| crystal | symmetry | system | functional | remark | result | experiment |
|---|---|---|---|---|---|---|
| strontium iron tantalum oxide Sr<sub>2</sub>FeTaO<sub>6</sub> | P4/mmm, #123 | (001) plane strained biaxially by +3% | PBEsol+DMFT | - | highest long-lived on-site d-electron moment in the paramagnetic (PM) phase 4.652 μB; max. instantaneous d moment 4.684 μB | - |
| intermetallic TiNbVW | F-43m, #216 | - | r²SCAN | - | unscreened free-electron (Drude) plasma energy 5.49 eV; energy of the lowest plasmon mode 10.17 eV; plasmonic FOM (−Re ε/Im ε) at 633 nm 0.02; solar absorptance at zero transmittance 38 %; light transmittance τ<sub>v</sub> of a 10 nm layer 20 %; ⟨ε<sub>2</sub>^inter⟩ (800–2500 nm) 41 | - |
| intermetallic TiPd<sub>6</sub>Al | P4/mmm, #123 | - | r²SCAN | - | 3d-projected electron count per Ti site in the occupied bands 2.7; centre of gravity of the occupied Ti 3d states with respect to the Fermi energy -2.50 eV; 4d-projected electron count per Pd site in the occupied bands 9.3; centre of gravity of the occupied Pd 4d states with respect to the Fermi energy -3.01 eV; 3p-projected electron count per Al site in the occupied bands 1.9; centre of gravity of the occupied Al 3p states with respect to the Fermi energy -4.00 eV | - |
| palladium selenide Pd<sub>3</sub>Se<sub>2</sub> | R32, #155 | at 2.5 GPa | HSE | - | softest optical mode frequency at q = 0 (negative if unstable) 118.8 cm^-1 | - |
| intermetallic HoBi | Fm-3m, #225 | - | r2SCAN with spin–orbit coupling | The undoped crystal's own electrons and holes change the coefficient by 10 μV/K or more up to 10²¹ per cm³ at 300 K, up to 10²¹ at 600 K and up to 10²¹ at 900 K, and the second set's often at heavier doping and lower temperature too. Those values, of which some even have their sign reversed, hang on the overlap, and on giving electrons and holes the same relaxation time. r2SCAN can close a real gap. In the DFT code and without spin-orbit coupling, HSE06 gives these bands no gap | undoped electrical conductivity over relaxation time at room temperature 140 ×10¹⁸ per Ω m s; undoped electrical conductivity over relaxation time at 600 K 140 ×10¹⁸ per Ω m s; undoped electrical conductivity over relaxation time at 900 K 140 ×10¹⁸ per Ω m s | - |
| intermetallic YFe<sub>4</sub>Sn<sub>6</sub> | I-42m, #121 | - | r²SCAN | - | Fe-projected spin moment magnitude from a calculation with spin-orbit coupling 2.51 μB; net μ<sub>spin</sub> (SOC) 9.08 μB per formula unit | - |
| intermetallic TiCo<sub>3</sub>Ga<sub>2</sub> | P-3m1, #164 | - | r²SCAN | - | principal component of the electric field gradient at the titanium site -0.23 ×10²¹ V/m²; EFG asymmetry parameter η at the Ti site 0.88; absolute value of the nuclear quadrupole coupling constant of titanium 1.36 MHz; Ti NQR frequency ν<sub>NQR</sub> (highest line) 0.267 MHz | - |
| Y2O2(O2) | C2/m | - | an optimally tuned hybrid with spin-orbit coupling | - | calculated E<sub>gap</sub> 7.0 eV | - |
| zirconium iridium silicide ZrIr<sub>4</sub>Si<sub>2</sub> | Pnma, #62 | - | r²SCAN | - | E<sub>f</sub> -0.9 eV/atom | - |
| intermetallic Ti<sub>3</sub>FeRu<sub>4</sub> | P4/mmm, #123 | - | r²SCAN | - | E<sub>f</sub> -0.6 eV/atom | - |
| silver chromium titanium sulfide AgCrTiS<sub>4</sub> | Cm, #8 | - | r²SCAN | - | E<sub>f</sub> -1.1 eV/atom | - |
| skippenite (Bi<sub>2</sub>TeSe<sub>2</sub>) | - | at a temperature of 600 K | r2SCAN+rVV10 | - | median phonon MFP for thermal transport 11 nm; median group velocity of heat-carrying phonons 1.4 km/s; median lifetime of heat-carrying phonons 7.7 ps | - |
| intermetallic Pd<sub>7</sub>Ag | Fm-3m, #225 | - | r²SCAN | - | net magnetization 0.2 μ_B/atom | - |
| rock-salt SnSe | Fm-3m | electrons | HSE06 with spin–orbit coupling | - | absolute Seebeck coefficient S(T = 900 K) at doping level N = 1e+18 cm⁻³ -18 μV K⁻¹; absolute Seebeck coefficient S(T = 900 K) at doping level N = 1e+19 cm⁻³ -50 μV K⁻¹; absolute Seebeck coefficient S(T = 900 K) at doping level N = 1e+20 cm⁻³ -162 μV K⁻¹; absolute Seebeck coefficient S(T = 900 K) at doping level N = 1e+21 cm⁻³ -80 μV K⁻¹ | - |
| ordered Ta<sub>0.5</sub>Nb<sub>2.5</sub>Ru<sub>2</sub> | C2/m, #12 | - | r²SCAN | - | volume-normalised absorption cross-section of a small spherical particle in water over 400–700 nm 8.0 μm²/μm³; volume-normalised absorption cross-section of a small spherical particle in water over 700–1350 nm 3.0 μm²/μm³ | - |
| intermetallic ScCrRh<sub>2</sub> | P4/mmm, #123 | - | r²SCAN | - | unscreened free-electron (Drude) plasma energy 3.86 eV; minimum Drude plasma frequency over polarization directions 3.48 eV; energy of the lowest plasmon mode 10.19 eV; plasmonic FOM (−Re ε/Im ε) at 633 nm 0.13; solar absorptance at zero transmittance 39 %; light transmittance τ<sub>v</sub> of a 10 nm layer 22 % | - |
| CsNaSn2Sb2 | P-3m1 | - | r²SCAN | doubtful | softest optical mode frequency at q = 0 (negative if unstable) -91.80 cm^-1 | - |
| yttrium ruthenium boride YRu<sub>3</sub>B<sub>2</sub> | P6/mmm, #191 | - | r2SCAN+rVV10 | - | calculated E<sub>gap</sub> 0.0 eV | band gap 0 eV (a metal, no gap) |
| intermetallic Sc<sub>2</sub>VFe<sub>3</sub> | P6<sub>3</sub>/mmc, #194 | - | r²SCAN | - | wavelength of the dip in R(λ) 440 nm; R<sub>min</sub> at the reflectivity dip 50 % | - |
| niobium rhodium germanide NbRhGe | F-43m, #216 | - | GGA-PBEsol | - | B<sub>0</sub> 193 GPa | - |
| DyFeGe2 | P21/m | - | r²SCAN | - | B<sub>0</sub> 95 GPa | - |
| α-Ti | P6<sub>3</sub>/mmc, #194 | - | r²SCAN | - | ħω_max 37 meV | - |
| CaInAl | P-6m2 | - | r²SCAN | - | CIELAB lightness 83; CIE a* 0.00; CIELAB b* (+ yellow, − blue) 10; CIELAB chroma C* 10 | - |
| Sc5PSe4 | I4/m | - | DFT-LDA | - | N(E) within ~0.2 eV of E<sub>F</sub> 0.518 states/eV per atom | - |
| strontium gold oxide SrAu<sub>2</sub>O<sub>4</sub> | I4<sub>1</sub>/a, #88 | V<sub>Au</sub> | r2SCAN with HSE06 band edges | - | number of unpaired electrons in the +1 charge state 0.00; number of unpaired electrons in the 0 charge state 1; number of unpaired electrons in the -1 charge state 2; number of unpaired electrons in the -2 charge state 1; number of unpaired electrons in the -3 charge state 0.00 | - |
| magnesium scandium sulfide Mg<sub>3</sub>ScS<sub>4</sub> | Cmmm, #65 | - | HSE | - | calculated E<sub>gap</sub> 0.0 eV | - |
| rubidium mercury platinum bromide Rb<sub>2</sub>Hg<sub>2</sub>PtBr<sub>8</sub> | C2/m, #12 | - | r2SCAN+rVV10 | - | 4p-projected electron count per Rb site in the occupied bands 6.0; centre of gravity of the occupied Rb 4p states with respect to the top of the valence band -9.87 eV; 5d-projected electron count per Hg site in the occupied bands 9.9; centre of gravity of the occupied Hg 5d states with respect to the top of the valence band -6.48 eV; 5d-projected electron count per Pt site in the occupied bands 8.8; centre of gravity of the occupied Pt 5d states with respect to the top of the valence band -1.39 eV | - |
| Cu6AgGa | P-6m2 | - | r²SCAN | - | 3d-projected electron count per Cu site in the occupied bands 9.8; centre of gravity of the occupied Cu 3d states with respect to the Fermi energy -3.04 eV; 4d-projected electron count per Ag site in the occupied bands 9.8; centre of gravity of the occupied Ag 4d states with respect to the Fermi energy -5.45 eV; 4s-projected electron count per Ga site in the occupied bands 1.4; centre of gravity of the occupied Ga 4s states with respect to the Fermi energy -7.01 eV | - |
| Nb<sub>2</sub>B<sub>2</sub>C | P-3m1, #164 | - | r²SCAN | - | E<sub>f</sub> -0.7 eV/atom | - |
| Bi2W2O9 | Pbcn | Bi vacancy, in the growth that favours it most | r2SCAN with HSE06 band edges | further charges may be stable | formation energy E<sub>f</sub> of the defect with charge +2 for a Fermi level at the top of the valence band 2.07 eV; formation energy E<sub>f</sub> of the defect with charge +1 for a Fermi level at the top of the valence band 2.97 eV; formation energy E<sub>f</sub> of the defect with charge 0 for a Fermi level at the top of the valence band 4.70 eV; formation energy E<sub>f</sub> of the defect with charge -1 for a Fermi level at the top of the valence band 6.25 eV; formation energy E<sub>f</sub> of the defect with charge -3 for a Fermi level at the top of the valence band 8.13 eV | - |
| I4/mmm Ba2ZnN2(101) on P4mm PbTiO3(100) | - | - | r2SCAN+rVV10 with HSE06 band edges | - | valence band offset (film relative to the substrate) 1.64 eV; conduction band offset (film relative to the substrate) -0.04 eV | - |
| Cu<sub>3</sub>PSe<sub>4</sub>(110) | I-42m, #121 | outermost layer CuPSe<sub>2</sub>, subsurface Se, from the bulk band edges | HSE | - | surface EA 5.1 eV | - |